Simulation summary

1. Bi2SeS2 in Immm: r2SCAN+SOC (remark: The undoped crystal's own electrons and holes change the coefficient by 10 μV/K or more up to 10¹⁹ per cm³ at 600 K and up to 10²⁰ at 900 K, and the second set's often at heavier doping and lower temperature too. Those values, of which some even have their sign reversed, hang on the gap, and on giving electrons and holes the same relaxation time. r2SCAN usually makes a gap too narrow. HSE06 gives these bands a gap of 0.41 eV) undoped electrical conductivity over relaxation time along the c axis at 300 K 0.0018 ×10¹⁸ per Ω m s, undoped electrical conductivity over relaxation time along the c axis at 600 K 0.16 ×10¹⁸ per Ω m s, undoped electrical conductivity over relaxation time along the c axis at 900 K 0.97 ×10¹⁸ per Ω m s
2. CuCN2 in Cmcm, no. 63: PBEsol electronic density of states near the Fermi level (within about 0.4 eV) 0.542 states/eV per atom
3. PtIr3Ge2Si2 in Amm2, no. 38: HSE06 electronic density of states near the Fermi level (within about 0.2 eV) 0.382 states/eV per atom
4. ordered Mg1.5Zn0.5Rh in Cmmm, no. 65: r2SCAN unscreened Drude plasma energy 5.20 eV, lowest bare plasma energy over all polarisations 4.31 eV, lowest-energy plasmon 14.36 eV, plasmonic quality factor −ε1/ε2 at 633 nm 0.68, solar absorptance of an opaque sample 34 %, daylight transmission at 10 nm thickness 34 %
5. CrVMo2O6 in R3: r2SCAN Curie–Weiss temperature -516 K
6. MgCd in Pm-3m: r2SCAN+rVV10 spin polarization P of the electric current (P < 0 for minority spin) 0.00 %, rms Fermi velocity 13.58 10⁵ m/s, lowest Drude plasma frequency in any crystal direction 8.50 eV, ρ0λ 9.5 10⁻¹⁶ Ω m², ρ × λ (best axis) 9.5 10⁻¹⁶ Ω m², ρλ along the worst axis 9.5 10⁻¹⁶ Ω m²
7. Zr2PdSb3 in P-4m2, no. 115, +1.5% biaxial strain in the (001) plane: r2SCAN electronic density of states near the Fermi level (within about 0.2 eV) 0.482 states/eV per atom, total energy per atom referenced to zero strain 5.505 meV/atom, ⟨σ∥⟩ (tension positive) 2.588 GPa
8. UMn2Ge2 in I4/mmm, no. 139, +2.4% biaxial strain in the (001) plane: HSE06 (remark: doubtful) average volume per atom 20.1 Å³/atom [measured: unstrained UMn2Ge2 (I4/mmm): volume 17.12 Å³/atom (diffraction)]